| formula | symmetry | experimental value | theory | remark | result |
|---|---|---|---|---|---|
| VOF | P2_1 | - | HSE06 | - | calculated least direct gap 2.33 eV |
| alpha-Hg2Te2O7 | - | - | HSE06 | - | calculated least direct gap 3.09 eV; calculated band gap with spin-orbit coupling 3.05 eV; calculated least direct gap with spin-orbit coupling 3.05 eV |
| ordered AgCd0.5Zn1.5InS4 | P1 | - | HSE06 | - | calculated least direct gap 2.16 eV |
| RbLiSiF6 | P312 | - | HSE06 | - | calculated least direct gap 9.39 eV; calculated band gap with spin-orbit coupling 9.31 eV |
| NaAuS3 | C2/c | - | HSE06 | - | calculated least direct gap 2.73 eV; calculated band gap with spin-orbit coupling 2.32 eV; calculated least direct gap with spin-orbit coupling 2.70 eV |
| PbSn2GeTe4 | P2/m | - | HSE06 | - | calculated least direct gap 0.30 eV; calculated band gap with spin-orbit coupling 0.10 eV; calculated least direct gap with spin-orbit coupling 0.10 eV |
| Ba5Nb4O15 | P-3m1 | smallest direct gap = 3.9 eV (powder, diffuse reflectance) | r2SCAN | - | calculated least direct gap 3.23 eV |
| NaCuCdGeS4 | I-4 | - | HSE06+D3 | - | calculated least direct gap 2.53 eV; calculated band gap with spin-orbit coupling 2.52 eV; density 3.92 g/cm³; energy above competing phases 12 meV/atom |
| BaTa2S6 | C2/m | - | HSE06 | - | calculated least direct gap 2.06 eV; calculated band gap with spin-orbit coupling 1.95 eV; calculated least direct gap with spin-orbit coupling 2.06 eV |
| NaScTe2 | P-3m1 | NaScTe2 (R-3m): band gap = 1.2 eV (powder, optical absorption) | HSE06 | - | calculated least direct gap 2.08 eV; calculated band gap with spin-orbit coupling 1.09 eV |
| SrLaO2Br | Cmcm | - | HSE06 | - | calculated least direct gap 4.41 eV; calculated band gap with spin-orbit coupling 4.26 eV |
| Rb3LiPu2O9 | P-3m1 | - | HSE06 | - | calculated least direct gap 2.70 eV |
| Sr2(CN2)Cl2 | C2/m | - | HSE06 | - | calculated least direct gap 5.91 eV |
| BiMg2O2(PO4) | Pnma | - | HSE06 | - | calculated least direct gap 5.08 eV; calculated band gap with spin-orbit coupling 4.64 eV; calculated least direct gap with spin-orbit coupling 4.64 eV |
| ordered Cs1.5Rb0.5TeO3 | P-3m1 | - | r2SCAN+rVV10 | - | calculated least direct gap 3.93 eV; calculated band gap with spin-orbit coupling 3.78 eV |
| SrSbO2Cl | Cmcm | - | rev-vdW-DF2 | - | calculated least direct gap 3.24 eV |
| La2SF4 | P42/mnm | - | HSE06 | - | calculated least direct gap 5.17 eV; calculated band gap with spin-orbit coupling 5.17 eV |
| Ca2FeReO6 | P2_1/c | band gap = 0.05 eV (monoclinic double perovskite, approximate, below 150 K, photoelectron spectroscopy) | HSE06 | - | calculated least direct gap 1.02 eV |
| Y2(CN2)3 | C2/m | - | HSE06 | - | calculated least direct gap 3.78 eV; calculated band gap with spin-orbit coupling 3.57 eV |
| BiPtF7 | P2_1/c | - | r2SCAN | - | calculated least direct gap 2.68 eV; calculated band gap with spin-orbit coupling 2.24 eV |
| Na2Mg3SnAs4 | Cm | - | HSE06 | - | calculated least direct gap 0.32 eV; calculated band gap with spin-orbit coupling 0.23 eV; calculated least direct gap with spin-orbit coupling 0.23 eV |
| yavapaiite-type BaHf(PO4)2 | - | - | HSE06 | - | calculated least direct gap 6.84 eV; density 4.64 g/cm³; energy above competing phases -16 meV/atom |
| Ba3MnRu2O9 | P-3m1 | - | r2SCAN+U | - | calculated least direct gap 1.14 eV |
| KGeAsSe3 | P2_1/m | - | HSE06 | - | calculated least direct gap 1.22 eV; calculated band gap with spin-orbit coupling 1.09 eV |
| Ba3Tm2OsO9 | P-3m1 | - | HSE06 | 4f levels left out | calculated least direct gap 1.14 eV |
| Ba2TmInSe5 | Cmc2_1 | - | HSE06 | 4f levels left out | calculated least direct gap 2.08 eV |
| CsPO2F2 | Pnma | - | HSE06 | - | calculated least direct gap 7.28 eV; calculated band gap with spin-orbit coupling 7.25 eV |
| chalcopyrite MgSnAs2 | I-42d | - | HSE06 | - | calculated least direct gap 1.30 eV |
| MgZr2O5 | Cmcm | - | HSE06 | - | calculated least direct gap 6.17 eV |
| GeAs2 | Pbam | band gap = 1.06 eV | r2SCAN+rVV10 | - | calculated least direct gap 1.02 eV |
| LiGaGe2Te6 | Cc | - | HSEsol | - | calculated least direct gap 1.05 eV; calculated band gap with spin-orbit coupling 0.86 eV; density 5.03 g/cm³; energy above competing phases 21 meV/atom |
| LiTlThS3 | Cmcm | - | HSE06 | - | calculated least direct gap 3.33 eV; calculated band gap with spin-orbit coupling 3.02 eV; calculated least direct gap with spin-orbit coupling 3.28 eV |